Benchmark for InS (Pnnm)

Highest zone-center phonon (calculated without LO-TO splitting)
- calculated, DFT (PBEsol): 317.7 cm⁻¹
- calculated, r2SCAN meta-GGA: 338.1 cm⁻¹
- calculated, r²SCAN+D3(BJ): 338 cm⁻¹
- calculated, DFT (PBE): 318.7 cm⁻¹
- measured: 317.6 cm⁻¹ (single crystal, 300 K, Raman scattering)

Electron mobility at 300 K
- calculated, PBEsol on HSE06 bands with spin–orbit coupling: 97.11 cm²/(V s)
- measured: 50 cm²/(V s) (single crystal, 295 K, Hall mobility, Hall effect)

Entropy at 300 K
- calculated, r2SCAN meta-GGA: 69.32 J/(K mol InS)
- calculated, PET-OMAD-S (machine-learned potential): 71.32 J/(K mol InS)
- measured: 16.5 cal/(mol K) (standard entropy, 298 K)

Volume
- calculated, PET-MAD-S 1.6+D3(BJ) (machine-learned potential): 23.86 Å³/atom
- calculated, DFT (PBE): 26.07 Å³/atom
- calculated, HSE06 hybrid DFT: 25.53 Å³/atom
- calculated, r²SCAN+D4: 24.06 Å³/atom
- calculated, MACE-MPA-0 (machine-learned potential): 24.92 Å³/atom
- calculated, PET-OMAD-S (machine-learned potential): 23.07 Å³/atom
- calculated, DFT (PBEsol): 23.08 Å³/atom
- calculated, r2SCAN meta-GGA: 24.85 Å³/atom
- calculated, r²SCAN+rVV10: 23.65 Å³/atom
- calculated, N12: 24.66 Å³/atom
- calculated, PET-OMat-S (machine-learned potential): 26.84 Å³/atom
- calculated, PET-MAD-S 1.6 (machine-learned potential): 24.74 Å³/atom
- calculated, vdW-DF2: 28.17 Å³/atom
- calculated, optB88-vdW: 24.61 Å³/atom
- measured: 23.29 Å³/atom (diffraction)